compound; symmetry; system; theory; result; measured
Sc2OSeF2; R-3m; -; HSE06; calculated minimum vertical band gap 2.946 eV; -
Na2SnS2Te; Imm2; -; HSE06; calculated minimum vertical band gap 2.457 eV; -
CdI2-type SiS2; -; shear strain of +6.75% between the [0001] and [1-100] directions; DD-RSH-CAM; calculated minimum vertical band gap 3.047 eV; -
BiInS3; P21/m; -; HSE06; calculated minimum vertical band gap 2.344 eV; BiInS3 (Pnma): band gap = 1.3 eV (film, 500 nm, optical absorption)
Zn2In3AlO8; R-3m; -; HSE06; calculated minimum vertical band gap 3.337 eV; -
As2Se3; P-3m1; biaxial ε∥ = +0.8%, (0001) plane; optB86b-vdW; calculated minimum vertical band gap 0.358 eV; unstrained As2Se3 (phase not stated): smallest direct gap = 2.0 eV (single crystal, 300 K, optical absorption)
MgZn5O6; P-3m1; -; HSE06; calculated minimum vertical band gap 3.143 eV; -
YTaO4; Pnc2; at the lattice parameters of ScTaO4; rev-vdW-DF2; calculated minimum vertical band gap 3.613 eV; unstrained YTaO4 (C2/c): band gap = 5.0 eV (transmittance)
K2Li2Cd2Se3S; C2; on the lattice of Rb2Li2Cd2Se3S; HISS+SOC; calculated minimum vertical band gap 2.756 eV; -
CsRb2LiF4; Imm2; -; HSE06; "calculated minimum vertical band gap 6.994 eV; directional harmonic mean hole mass ⟨1/mh*⟩⁻¹ 3.939 m_e; Hill shear modulus 8.39 GPa; VRH-averaged elastic modulus E 22.77 GPa; Poisson's ratio (Voigt–Reuss–Hill average) 0.357; longitudinal sound speed in the polycrystalline material 3.125 km/s"; -
Al6PAs5; P-4m2; -; TM; calculated minimum vertical band gap 1.420 eV; -
Ge3Si5; Pmm2; -; r2SCAN0; calculated minimum vertical band gap 1.896 eV; -
Ga3NP2; I-4m2; -3% uniaxial strain along [001], other dimensions held; r2SCAN; calculated minimum vertical band gap 0.794 eV; -
GaAlN2; -; (010) film, about 8 Å thick, with B for the outermost Ga; HSE06; calculated minimum vertical band gap 2.446 eV; -
Ga5Al3Se5S3; P3m1; 6 GPa; HSE12; calculated minimum vertical band gap 2.849 eV; -
K3Ag2AuF6; C2/m; -; HSE06; calculated minimum vertical band gap 4.193 eV; -